## Mg3ZnO4 [P4/mmm], interstitial hydrogen atom, in the growth that favours it most
r²SCAN with HSE06 band edges results
remark: further charges may be stable
formation energy with Fermi level in mid gap: 2.11 eV

## Mg2(BO3)F [Pnma], boron vacancy defect
r²SCAN with HSE06 band edges results
transition level above valence band (-2/-3): 4.28 eV
transition level below conduction band (-2/-3): 2.26 eV

## barium iron niobate (Ba2FeNbO6) [Fm-3m]
DFT (PBEsol) results
formation energy: -2.64 eV/atom

## AuPS4 [P-1], interstitial Au, in the growth that favours it most
r²SCAN+rVV10 with HSE06 band edges results
remark: further charges may be stable
formation energy with Fermi level in mid gap: 0.60 eV

## Cu4Ag3Au2 [C2/m]
DFT (r2SCAN) results
resistivity times mean free path along worst axis: 10.2 ×10⁻¹⁶ Ω m²

## KGdSeS [R3m]
r²SCAN+rVV10 results
Curie Weiss temperature: -11 K

## BaIn2BiSb [P2/m]
r²SCAN+rVV10 results
formation energy: -0.59 eV/atom

## TaNb3N4 [P-6]
the RPA on the bulk modulus (on r²SCAN's orbitals) results
bulk modulus by the RPA: 305 GPa

## ML PtSe2/Ir(111)
r²SCAN+rVV10 results
unrelaxed work of separation: 1.65 J/m²
spacing: 2.32 Å
work function of the contact: 5.63 eV
change of vacuum level on adding the sheet: -0.538 eV

## R-niobium pentoxide [C2/m], nitrogen substituting for oxygen, site 4i at 0.15 0 0.51, in the growth that favours it most
r²SCAN with HSE06 band edges results
formation energy with Fermi level at valence band top (charge 0): 3.60 eV
formation energy with Fermi level at valence band top (charge -1): 5.48 eV

## Cs3YI6 [P2_1/c]
an estimate of Ce³⁺'s light (PBEsol ΔSCF and a learned potential's force constants) results
estimated Stokes shift of Ce³⁺: 0.14 eV
estimated width of each of Ce³⁺'s two emission bands at 300 K: 143 meV

## CuNbO3F [P-1]
DFT (r2SCAN) results
elastic constant (C44): 36.2 GPa
elastic constant (C55): 37.3 GPa
elastic constant (C66): 59.3 GPa
elastic constant (C14): 2.9 GPa
elastic constant (C15): 9.3 GPa
elastic constant (C16): -31.8 GPa

## Tl5PSe4Cl2 [Amm2]
r²SCAN+rVV10 results
electrons per atom (filled shells, Tl 6s): 1.9
band centre from the valence band top (filled shells, Tl 6s): -4.41 eV
electrons per atom (filled shells, Tl 6p): 0.9
electrons per atom (filled shells, P 3p): 3.0
electrons per atom (filled shells, Se 4p): 4.4
band centre from the valence band top (filled shells, Se 4p): -2.25 eV

## RaNiCl6 [R-3m], on the lattice of RaPdCl6
DFT (PBEsol) results
elastic constant C44: 5.81 GPa
Poisson's ratio (Hill average): 0.379
longitudinal speed of sound in a polycrystal: 2.303 km/s
transverse speed of sound in a polycrystal: 1.017 km/s
elastic Debye temperature: 116.3 K

## TiSb2O6F2 [P-3m1]
SevenNet-0+D3(BJ) (machine-learned potential) results
remark: doubtful: it relaxed to a cell whose proportions differ from the given one's by over 8%
volume: 15.4 Å³/atom

## wolframite-type indium vanadate, (001) slab, O termination above O and InV
DFT (r2SCAN) results
tensile surface stress averaged over directions: 1.7 N/m

## Ti2V2W3 [R-3m]
DFT (r2SCAN) results
states at Fermi level with spin-orbit coupling: 0.91 per eV per atom
cohesive energy with spin-orbit coupling: 5.94 eV/atom

## HoTiO3Cl [C2/m]
hybrid DFT (HSE06) results
remark: 4f levels left out
calculated band gap: 4.90 eV

## AgSbSO2F6 [P21/c]
hybrid DFT (HSE06) results
electronic permittivity: 2.26
refractive index: 1.50
birefringence: 0.074
reflectance below the gap: 0.040
electronic polarisability: 11.8 Å³ per formula unit

## C12H6N2O4Pb [Pmn21]
r²SCAN+rVV10 results
mean Bader charge (Pb): 1.47 e
mean Bader charge (C): 0.47 e
mean Bader charge (O): -1.26 e
mean Bader charge (N): -1.32 e
mean Bader charge (H): 0.10 e

## cubic copper diselenide
DFT (r2SCAN) results
elastic constant (C11): 100 GPa
elastic constant (C12): 58.5 GPa
elastic constant (C44): 36.3 GPa

## Li3CaYSiN4 [C2/m]
DFT (r2SCAN) results
bulk modulus: 109 GPa

## Cmc21 MoP2(010) on Pnma Ca2SiO4(110)
r²SCAN+rVV10 results
remark: this method failed a lab check: work of separation
work of separation: 0.298 J/m²

## Ru3Sn7 [Im-3m]
SCAN results
volume: 20.4 Å³/atom
expt.: volume = 20.46 Å³/atom (293 K, diffraction)

## melt-quenched amorphous Hf–Al–O–N (20.4 at.% Hf, 19.6 at.% Al, 39.6 at.% O and 20.4 at.% N)
r²SCAN+rVV10 results
remark: a learned potential made the glass
mean Born charge (Al): 2.90 e
mean Born charge (Hf): 4.60 e
mean Born charge (N): -2.83 e
mean Born charge (O): -2.34 e

## Sc2Se2S [C2/m]
DFT (r2SCAN) results
formation energy: -2.04 eV/atom

## double perovskite cesium sodium yttrium fluoride, p-type transport
HSE06 + spin-orbit coupling results
remark: The holes are so heavy that they may hop rather than move in bands, which the calculation assumes
Seebeck coefficient at 900 K (doping 1e+18 per cm³): 943 μV/K
Seebeck coefficient at 900 K (doping 1e+19 per cm³): 745 μV/K
Seebeck coefficient at 900 K (doping 1e+20 per cm³): 546 μV/K
Seebeck coefficient at 900 K (doping 1e+21 per cm³): 348 μV/K

## Ba2Zn2Sb2O [P63/mmc]
DFT (PBEsol) results
formation energy: -1.18 eV/atom

## D019 WIr3, yttrium substituting for tungsten, 25% Y
DFT (r2SCAN) results
lattice constant a: 5.552 Å
lattice constant c: 4.455 Å
mean distance from the doped site to its 12 nearest neighbours: 2.808 Å
change in volume per atom: 2.936 %

## In3AlAs4 [P-43m], silicon substituting for aluminum
a hydrogen-like model (on r²SCAN+rVV10's band mass) results
remark: a hydrogen-like estimate
defect's donor level by HSE06, below the conduction-band bottom: 0.01 eV
defect's deepest level by HSE06, from the nearer band edge: 0.01 eV

## Sr8Sb4OF2 [I4/mmm], interstitial H
r²SCAN+rVV10, against HSE06's band edges results
defect's deepest level, from the nearer band edge: 0.56 eV
defect's donor level, below the conduction-band bottom: 0.99 eV
defect's acceptor level, above the valence-band top: 0.56 eV
formation energy of interstitial H⁺ at the valence-band top: 0.69 eV

## Ag2TeI8 [C2/m]
r²SCAN+rVV10 results
volume: 41.0 Å³/atom